Simulation summary

With DFT-r2SCAN, we obtain for YPtAl (Pnma) a Fermi velocity vF of 4.46 10⁵ m/s. Calculations on Mn2P3O10 (P2_1/m) with r2SCAN+U yield an enthalpy of formation of -2.36 eV/atom. With DFT-r2SCAN, we obtain for Ba2HfZrN4 (P4mm) (600 K) a third- to second-order force ratio F3/F2 in percent at classical thermal displacements of 20, a percentage of the inverse lifetime of heat-carrying phonons due to four-phonon collisions of 18 and a percentage contribution of tunneling to thermal conductivity of 11. With DFT-r2SCAN, we obtain for TaNb4Mo5 (P4/mmm) an incompressibility of 231 GPa. Calculations on BiSnF7 (P21/c) with DFT-HSE06 yield a computed smallest direct gap of 5.48 eV, a computed band-gap energy (incl. SOC) of 5.01 eV and a computed minimum vertical band gap in the presence of SOC of 5.01 eV. With DFT-r2SCAN, we obtain for Zn3GaCr8S16 (R3m) a relative change in magnetic moment per unit volumetric strain, (dM/M)/(dV/V) of 0.56 and a bulk modulus under hydrostatic loading of 91.4 GPa. Calculations on Bi2OSe2 (P4/nmm) with r2SCAN+rVV10 yield a hole effective mass mh* in the (001) plane of 0.14 m_e and a hole effective mass along c of 21 m_e. With SevenNet-l3i5 (machine-learned potential), we obtain for Ti5In (P-62m) ((0001) in-plane biaxial strain of -1%) a minimum optical phonon frequency ω_min at the Γ point (imaginary modes negative) of 59.32 1/cm. With DFT-r2SCAN, we obtain for Pd8Zn2Si (Immm) a resistivity–mean free path product along the worst axis of 18.9 ×10⁻¹⁶ Ω m². Calculations on Sb_{Sn} in Cd2SnSiAs4 (I-4) with DFT-HSE06 yield a (+/0) defect level above the top of the valence band of 0.91 eV and a (+/0) defect level below the bottom of the conduction band of 0.00 eV. With DFT-r2SCAN, we obtain for La2ScPt4Al3 (P-4m2) a Pt 5d orbital occupancy per atom of 9.0, a platinum 5d band centre (filled states only, Fermi level at zero) of -3.79 eV, an Al 3p orbital occupancy per atom of 2.2 and an aluminum 3p band centre (filled states only, Fermi level at zero) of -3.03 eV. With DFT-r2SCAN, we obtain for SrRuCdH6 (Cm) an enthalpy of formation of -0.36 eV/atom. With DFT-HSE06, we obtain for Rb3CuMn2Br9 (P-3m1) a computed energy gap for one spin direction of 4.45 eV. With DFT-r2SCAN, we obtain for the (010) surface plane of Mn3Pd5 (Cmmm) a surface energy σ of 1.68 J/m^2. With r2SCAN+rVV10, we obtain for CsCl-type ammonium fluoride an atomic volume of 5.7 A^3/atom. When NH4F (P63mc) is measured, the volume is 10.17 Å³/atom (diffraction). Calculations on Na3Pa2ZrTe6 (C2/m) with r2SCAN+rVV10 yield a N(EF) of 0.51 per eV per atom. With DFT-r2SCAN, we obtain for Mn3Pt12Au (P4/mmm) an average Bader volume per Mn atom of 9.5 Å^3, an average Bader volume per Pt atom of 16.5 Å^3 and an average Bader volume per Au atom of 15.6 Å^3. Calculations on Ba6Sb2AsI3 (C2/m) with r2SCAN+rVV10 yield a Vzz(Sb) of 4.74 ×10²¹ V/m², an antimony electric field gradient (EFG) asymmetry parameter of 0.00, an abs(CQ) for Sb of 62.3 MHz, a highest NQR transition frequency for Sb of 18.7 MHz, a Vzz(As) of 3.04 ×10²¹ V/m² and an arsenic electric field gradient (EFG) asymmetry parameter of 0.00. Calculations on Ga2CrVO6 (R3) with r2SCAN+U yield a Ga-projected mean phonon frequency of 224 1/cm, a Cr-projected mean phonon frequency of 326 1/cm, a V-projected mean phonon frequency of 305 1/cm and an O-projected mean phonon frequency of 473 1/cm. With DFT-HSE06, we obtain for Zr3Ni2Rh2As4 (Pm) a computed energy gap of 0.00 eV. With PBEsol+DMFT, we obtain for Ti4IrCo (P4/mmm) (+2.4% shear, axes [100] and [001]) a largest local d moment surviving at long times in the paramagnet of 0.248 Bohr magnetons, a max. instantaneous d moment of 1.648 Bohr magnetons and a m*/m_band of 1.266. With DFT-r2SCAN, we obtain for La4CeTh3N8 (R-3m) a N 2p contribution to N(EF) in states per eV per N atom of 0.051. Calculations on Sr2GaNbO6 (Fm-3m) with DFT-PBEsol yield a static relative permittivity of 40.5. Calculations on CsFePO4·6H2O (Imm2) with r2SCAN+U yield an iron site moment of 3.51 Bohr magnetons. Calculations on PbSn3Te4 (Pm-3m) with HSE06 + SOC yield an undoped electrical conductivity over relaxation time at room temperature of 4.1 ×10¹⁸ per Ω m s, an undoped electrical conductivity over relaxation time at 600 K of 5.5 ×10¹⁸ per Ω m s and an undoped electrical conductivity over relaxation time at 900 K of 8.0 ×10¹⁸ per Ω m s. With HSE06 + SOC, we obtain for electrons in Zn3Al2S6 (R3) a max. power factor/τ (T = 300 K) of 9.5 ×10¹⁰ W/(m K² s), a max. power factor/τ (T = 600 K) of 28 ×10¹⁰ W/(m K² s) and a max. power factor/τ (T = 900 K) of 45 ×10¹⁰ W/(m K² s). Calculations on LuCu3Al2 (Cmmm) with DFT-r2SCAN yield an Al 3p orbital occupancy per atom of 2.7 and an aluminum 3p band centre (filled states only, Fermi level at zero) of -3.41 eV. With DFT-PBEsol, we obtain for CsRbGeBr4 (I4mm) ((110) in-plane biaxial strain of -1%) a computed energy gap of 1.01 eV. With DFT-HSE06, we obtain for CaPtF (R-3m) a computed energy gap of 0.21 eV. With DFT-r2SCAN, we obtain for CaRh2GaP (I4mm) an interband contribution to ε2 at 0.5 eV of 20, an interband contribution to ε2 at 0.75 eV of 31, an interband contribution to ε2 at 1 eV of 19, an interband contribution to ε2 at 1.25 eV of 16, an interband contribution to ε2 at 1.5 eV of 15 and an interband contribution to ε2 at 2 eV of 19. Calculations on ScInSnI6 (P312) with r2SCAN+rVV10 yield an average electron effective mass of 3.90 m_e. With PET-OMat-S+D3(BJ) (machine-learned potential), we obtain for AlSe2 (C2/m) an atomic volume of 22.1 A^3/atom.